Simulation summary

Crystal, Symmetry, Case, Method, Remark, Result, experimental value
AuRhGeS4, "Imma, orthorhombic", -, r²SCAN, -, energy at which optical absorption first reaches 10 per micrometre 1.428 eV; reflectivity R(λ = 589 nm) 40.78 %; n(589 nm) 4.073; k at 589 nm 1.333; n(193 nm) 2.085; k at 193 nm 1.795, -
SrCo6O11, P63/mmc, -, r2SCAN+U, -, "B/G 1.80; compressional wave velocity 7.58 km/s; transverse elastic wave velocity v_t 4.28 km/s; Debye velocity 4.76 km/s; characteristic Debye temperature Θ 668 K; κ_ph,min 2.0 W/(m K)", -
BaZrN2, "P4/nmm, tetragonal", -, r²SCAN, -, a-axis thermal pressure coefficient at room temperature 2.6 MPa/K; thermal pressure coefficient along the b axis at room temperature 2.6 MPa/K; thermal pressure slope ∂P_th/∂T along c at room temperature 2.3 MPa/K, -
TaOsP(101) surface, "Pnma, orthorhombic", -, r²SCAN, -, workfunction 4.18 eV, -
Mg2Sc3TiS8, "R-3m, rhombohedral", -, r²SCAN, -, conduction-band effective mass 0.78 m_e, -
Mg3Rh2Cu, P4/mmm, -, r²SCAN, -, imaginary part of the interband dielectric function at 3 eV 8.4; imaginary part of the interband dielectric function at 5 eV 4.7, -
TiTa2W3, "Amm2, orthorhombic", -, PET-MAD-S 1.6 (machine-learned potential), -, Hill shear modulus 62.45 GPa; VRH Young's modulus 167.5 GPa; VRH Poisson's ratio 0.341; longitudinal sound velocity v_l (polycrystalline) 4.030 km/s; S-wave velocity of the polycrystalline material 1.978 km/s; Debye characteristic temperature from elastic data 258.9 K, -
Hf2IrPtCu2Al2, "P-4m2, tetragonal", -, HSE06, doubtful: it includes the strain energy of another functional's geometry, enthalpy of formation -0.81 eV per atom, -
NaEuSiO4, "Pnma, orthorhombic", -, r²SCAN, -, zz component of the Na electric-field-gradient tensor in its principal axis system 1.18 ×10²¹ V/m²; quadrupole asymmetry parameter for sodium 0.52; magnitude of the Na quadrupole coupling constant 2.96 MHz; highest pure quadrupole resonance frequency of sodium 1.55 MHz; zz component of the Si electric-field-gradient tensor in its principal axis system -1.88 ×10²¹ V/m²; quadrupole asymmetry parameter for silicon 0.96, -
TlCuAsO4, "C2/c, monoclinic", -, r2SCAN+U, -, magnetic moment 0.00 μ_B/atom, -
Pt2Te3(0001) contact on GdAlO3(110), -, -, r2SCAN+rVV10 with HSE06 band edges, this method failed a lab check: a barrier's change between two metals on one substrate; 4f levels left out, φ_Bn 3.86 eV; φ_Bp 2.98 eV, -
C12H12N2O5, "P-1, triclinic", -, r2SCAN+rVV10, -, mean net atomic charge of C from Bader analysis 0.38 e; mean net atomic charge of H from Bader analysis 0.08 e; mean net atomic charge of O from Bader analysis -0.92 e; mean net atomic charge of N from Bader analysis -0.48 e, -
RbKLiI3, C2/m, -, r2SCAN+rVV10, -, mean net atomic charge of Rb from Bader analysis 0.82 e; mean net atomic charge of K from Bader analysis 0.84 e; mean net atomic charge of Li from Bader analysis 0.91 e; mean net atomic charge of I from Bader analysis -0.86 e, -
Ba8Bi4O3, I4/mmm, -, r2SCAN+rVV10, -, R at λ = 450 nm 26 %; R at λ = 550 nm 27 %; R at λ = 633 nm 21 %; R at λ = 650 nm 20 %, -
C14H4N2O8Zn2, "P42/mnm, tetragonal", -, r2SCAN+rVV10, -, C11 31.4 GPa; C12 31.7 GPa; C13 32.2 GPa; C33 98.5 GPa; C44 0.7 GPa; C66 34.8 GPa, -
CsScSe2, "R3m, rhombohedral", -, r²SCAN, -, shear modulus G 25 GPa; Young's modulus of elasticity 62 GPa, -
Sn2Se3S, "Pmn21, orthorhombic", -, r2SCAN+rVV10, -, computed band gap 0.86 eV, -
LaGeSbO6, "P312, trigonal", at 300 K, r²SCAN, -, lattice component of thermal conductivity (κ_l) 9.2 W/(m K); lattice thermal conductivity κ_pure of isotopically pure material 9.3 W/(m K); lattice thermal conductivity including grain-boundary scattering (100 nm grains) 6.3 W/(m K); phonon thermal diffusivity 4.0 mm²/s; isochoric heat capacity Cv 2.32 MJ/(m³ K); mode-heat-capacity-weighted average anharmonic linewidth as a percentage of frequency 1.2, -
Al7P2As3Sb2, R3m, -, BLYP, -, conduction-band effective mass 0.37 m_e, -
ZnGa2O4, "Fd-3m, cubic", temperature: 300, "Boltzmann equation in PET-MAD, on a structure that the potential relaxed and DFT didn't", -, "coherence fraction κ_C/κ_L at room temperature (MLIP, BTE) 3.67 %; Γ_4ph/Γ_total of heat-carrying modes (300 K, BTE, ML potential) 3.7 %; phonon mean free path at 50% cumulative lattice thermal conductivity at room temperature (BTE, machine-learning potential) 112.5 nm; lattice thermal conductivity κ_a at room temperature (Boltzmann transport, ML potential) 21.18 W/(m K); κ_ph,b (300 K, MLIP + BTE) 21.18 W/(m K); MLIP-based BTE lattice thermal conductivity along c at room temperature 21.18 W/(m K)", "thermal conductivity 22.9 W/(m K) (single crystal, 295 K, 2-omega method), thermal conductivity 22.1 W/(m K) (spinel, single crystal, 298 K)"
Hf2InC MAX phase, -, at 8 GPa, r²SCAN, -, ρ_ph(300 K) in the ab plane 8.361 μΩ·cm; phonon resistivity ρ_ph parallel to c at room temperature 40.47 μΩ·cm; EPC constant λ 0.167; electronic mean free path at room temperature 16.91 nm, Hf2InC (P63/mmc) at ambient pressure: resistivity 19 μΩ cm (300 K)
Sc2Ru12P7, "P-6, hexagonal", -, r²SCAN, -, minimum ruthenium–phosphorus bond distance d_min 2.22 Å; minimum scandium–phosphorus bond distance d_min 2.88 Å, -
C18H13NO, C2/c, -, HSE06, -, computed minimum direct band gap 3.34 eV; computed band gap with SOC 3.32 eV, -
TaGe2, "Fddd, orthorhombic", -, GGA-PBEsol, -, lowest optical phonon frequency at Γ (imaginary shown as negative) 95.19 1/cm, -